Simulation summary

Mg2ZnO3 (Immm), at p = 8 GPa / PET-OMat-S (machine-learned potential) / volume 9 Å³/atom
beta-O (R-3m) / rVV10 / volume 18 Å³/atom
Ho3Pt2 (R-3) / DFT (r2SCAN) / volume 24 Å³/atom
RbSbS2 (P-1) / r2SCAN+rVV10 / volume 29 Å³/atom [expt.: RbSbS2 (P1): volume 29.52 Å³/atom (diffraction)]
PbMg4S3Se2 (I4mm) / PET-OMAD-S (machine-learned potential) / volume 21 Å³/atom
Sn3As2SeS5 (P1) / DFT-PBEsol / volume 25 Å³/atom
α-silver antimony sulfide (C2/c), (100) plane strained biaxially by -2.4% / PET-OMat-S (machine-learned potential) / volume 24 Å³/atom [expt.: unstrained AgSbS2 (C2/c): volume 23.17 Å³/atom (diffraction)]
MgRuGa (Amm2) / DFT (r2SCAN) / volume 15 Å³/atom